Computed values

DFT-r2SCAN run on Hf4GaC2Se (P-6m2) finished: bare Drude plasma energy = 3.43 eV, unscreened plasma energy (minimum over polarisation directions) = 2.33 eV, lowest plasmon frequency = 20.07 eV, absorptance averaged over the solar spectrum in the opaque limit = 49 %, luminous transmittance T_lum for a 10 nm thin film = 30 %, hyperbolic window width = 0.00 eV
DFT-HSE06 run on CaBiPuO6 (No. 163) finished: theoretical VBM–CBM gap = 2.70 eV
DFT-PBEsol run on Cs2Li3At5 (C2/m), +1.2% biaxial strain in the (100) plane finished: lowest zone-center optical phonon frequency (negative if imaginary) = 22.02 cm⁻¹
DFT-r2SCAN run on ZnNiCr4Se8 (No. 216) finished: cell volume per atom = 20.5 Å^3/atom
DFT-PBEsol run on Ni4Zn3Al (No. 139), with the lattice vectors of Pt4Zn3Al (remark: without LO-TO splitting) finished: highest-frequency Γ mode without LO–TO splitting = 235 cm⁻¹
r2SCAN+rVV10 run on Mn3SbTe3 (P63/m), 121Sb Mössbauer spectrum finished: Sb isomer shift δ (vs. InSb) = -1.90 mm/s, Mössbauer quadrupole coupling of antimony = 0.22 mm/s
DFT-r2SCAN run on GaAl2P3 (No. 71), with the lattice vectors of GaAl2As3 finished: mean density of states in a window of roughly ±0.2 eV centred on EF = 0.475 states/eV per atom
r2SCAN+rVV10 with HSE06 band edges run on Mg2In2Se5 (P-3m1), N on Se's site, site 2d at 1/3 2/3 0.82 (remark: further charges may be stable) finished: (0/-1) level relative to the valence band maximum = 0.31 eV, (0/-1) level's depth below the conduction band minimum = 1.14 eV
r2SCAN+rVV10 run on BN (P-6m2), +1.5% uniaxial strain along [0001] finished: cell volume per atom = 8.9 Å^3/atom; vs measured: unstrained BN (F-43m): volume 5.91 Å³/atom (diffraction)
DFT-r2SCAN run on SrMn2AsP (No. 107), calculated at 300 K finished: median speed of heat-carrying phonons along the highest-κ direction = 1.6 km/s, median phonon lifetime (heat-carrying modes, κ_max direction) = 6.1 ps
DFT-r2SCAN run on Sc2CuAs (No. 63) finished: ΔHf = -0.84 eV per atom
DFT-r2SCAN run on ordered W0.5Mo0.5Ni (No. 6) finished: electronic density of states N(EF) with SO coupling = 0.87 per eV per atom
TASK run on ZnHfN2 (I-42d) finished: theoretical minimum vertical band gap = 3.646 eV
r2SCAN+U run on Sr3Ni2O6 (No. 167) finished: r.m.s. amplitude of thermal vibration of Sr along the c-axis at T = 298 K = 0.074 Å, rms displacement of Sr perpendicular to c at 298 K = 0.071 Å, r.m.s. amplitude of thermal vibration of Ni along the c-axis at T = 298 K = 0.062 Å, rms displacement of Ni perpendicular to c at 298 K = 0.069 Å, r.m.s. amplitude of thermal vibration of O along the c-axis at T = 298 K = 0.075 Å, rms displacement of O perpendicular to c at 298 K = 0.077 Å
r2SCAN+rVV10 run on C12H16Cl6N2O3 (No. 13) finished: N 2p orbital occupancy per atom = 3.9, N 2p-band center vs. VBM (occupied states) = -7.32 eV, Cl 3p orbital occupancy per atom = 5.2, Cl 3p-band center vs. VBM (occupied states) = -2.10 eV
HISS run on Mo4S5Se2Te (Pm), sheet, 2 layers (remark: doubtful) finished: surface IP = 5.24 eV